Within r2SCAN+DMFT at 600 K with a fixed double counting, Ti4CuBi2 [I4/mcm] is found to have a magnetic-ion PDOS normalized to the total DOS at the poorer DMFT gap edge (0 when the gap is absent or determined by a wide band) of 0.00 % and an electronic heat capacity coefficient by DMFT of 36.12 mJ/(mol K²).
NiPt [Pm-3m] (double counting: fixed, bands: pbesol, kelvin: 600) was studied in PBEsol+DMFT at 600 K with a fixed double counting, where its magnetic-ion PDOS normalized to the total DOS at the poorer DMFT gap edge (0 when the gap is absent or determined by a wide band) equals 0.00 % and its electronic heat capacity coefficient by DMFT equals 13.4 mJ/(mol K²). As measured, Pt0.5Ni0.5 (alloy, disordered fcc, Fm-3m) has a Sommerfeld coefficient of 12.81 mJ/(mol K²) (polycrystal, disordered, low-temperature specific heat).
La3NiGe2 [Pnma] was studied in PBEsol+DMFT at 600 K with a fixed double counting, where its magnetic-ion PDOS normalized to the total DOS at the poorer DMFT gap edge (0 when the gap is absent or determined by a wide band) equals 0.00 % and its electronic heat capacity coefficient by DMFT equals 16.14 mJ/(mol K²).
Fe5Si2B [I4/mcm] was studied in PBEsol+DMFT at 600 K with a fixed double counting, where its magnetic-ion PDOS normalized to the total DOS at the poorer DMFT gap edge (0 when the gap is absent or determined by a wide band) equals 0.00 % and its electronic heat capacity coefficient by DMFT equals 69.6 mJ/(mol K²).
Ti2Ge [P-62m] was studied in PBEsol+DMFT at 600 K with a fixed double counting, where its magnetic-ion PDOS normalized to the total DOS at the poorer DMFT gap edge (0 when the gap is absent or determined by a wide band) equals 0.00 % and its electronic heat capacity coefficient by DMFT equals 4.56 mJ/(mol K²).
Within PBEsol+DMFT at 600 K with a fixed double counting, NaFe4Sb12 [R3] is found to have a magnetic-ion PDOS normalized to the total DOS at the poorer DMFT gap edge (0 when the gap is absent or determined by a wide band) of 0.00 % and an electronic heat capacity coefficient by DMFT of 117 mJ/(mol K²). As measured, NaFe4Sb12 (Im-3) has a Sommerfeld coefficient of 145 mJ/(mol K²) (below 14 K, from the heat capacity, on a polycrystal).
Ti3Si [I-4] (double counting: fixed, bands: pbesol, kelvin: 600) was studied in PBEsol+DMFT at 600 K with a fixed double counting, where its magnetic-ion PDOS normalized to the total DOS at the poorer DMFT gap edge (0 when the gap is absent or determined by a wide band) equals 0.00 % and its electronic heat capacity coefficient by DMFT equals 14.8 mJ/(mol K²).
HfTi3C2 [P-3m1] was studied in PBEsol+DMFT at 600 K with a fixed double counting, where its magnetic-ion PDOS normalized to the total DOS at the poorer DMFT gap edge (0 when the gap is absent or determined by a wide band) equals 0.00 % and its electronic heat capacity coefficient by DMFT equals 10.56 mJ/(mol K²).
Within PBEsol+DMFT at 600 K with a fixed double counting, V2NiCuSi2 [Pmc21] (double counting: fixed, bands: pbesol, kelvin: 600) is found to have a magnetic-ion PDOS normalized to the total DOS at the poorer DMFT gap edge (0 when the gap is absent or determined by a wide band) of 0.00 % and an electronic heat capacity coefficient by DMFT of 12.6 mJ/(mol K²).
Within PBEsol+DMFT at 600 K with a fixed double counting, rock-salt titanium carbide (TiC) [Fm-3m] is found to have a magnetic-ion PDOS normalized to the total DOS at the poorer DMFT gap edge (0 when the gap is absent or determined by a wide band) of 0.00 % and an electronic heat capacity coefficient by DMFT of 0.668 mJ/(mol K²). In experiments on it, the Sommerfeld coefficient is 0.51 mJ/(mol K²) (B1 (NaCl type)).
Within r2SCAN+DMFT at 600 K with a fixed double counting, CoRh2 [P4_2/mnm] is found to have a magnetic-ion PDOS normalized to the total DOS at the poorer DMFT gap edge (0 when the gap is absent or determined by a wide band) of 0.00 % and an electronic heat capacity coefficient by DMFT of 30.3 mJ/(mol K²).
Within r2SCAN+DMFT at 600 K with a fixed double counting, Ti5TaC6 [C2/m] is found to have a magnetic-ion PDOS normalized to the total DOS at the poorer DMFT gap edge (0 when the gap is absent or determined by a wide band) of 0.00 % and an electronic heat capacity coefficient by DMFT of 5.4 mJ/(mol K²).
V9InSn2 [P4/mmm] was studied in PBEsol+DMFT at 600 K with a fixed double counting, where its magnetic-ion PDOS normalized to the total DOS at the poorer DMFT gap edge (0 when the gap is absent or determined by a wide band) equals 0.00 % and its electronic heat capacity coefficient by DMFT equals 41 mJ/(mol K²).
Within r2SCAN+DMFT at 600 K with a fixed double counting, Ti2Si [I4/mcm] is found to have a magnetic-ion PDOS normalized to the total DOS at the poorer DMFT gap edge (0 when the gap is absent or determined by a wide band) of 0.00 % and an electronic heat capacity coefficient by DMFT of 3.39 mJ/(mol K²).
Within r2SCAN+DMFT at 600 K with a fixed double counting, Ti2CN [R-3m] is found to have a magnetic-ion PDOS normalized to the total DOS at the poorer DMFT gap edge (0 when the gap is absent or determined by a wide band) of 0.00 % and an electronic heat capacity coefficient by DMFT of 3.44 mJ/(mol K²).
Within PBEsol+DMFT at 600 K with a fixed double counting, eta-Fe5Si3 is found to have a magnetic-ion PDOS normalized to the total DOS at the poorer DMFT gap edge (0 when the gap is absent or determined by a wide band) of 0.00 % and an electronic heat capacity coefficient by DMFT of 110.4 mJ/(mol K²).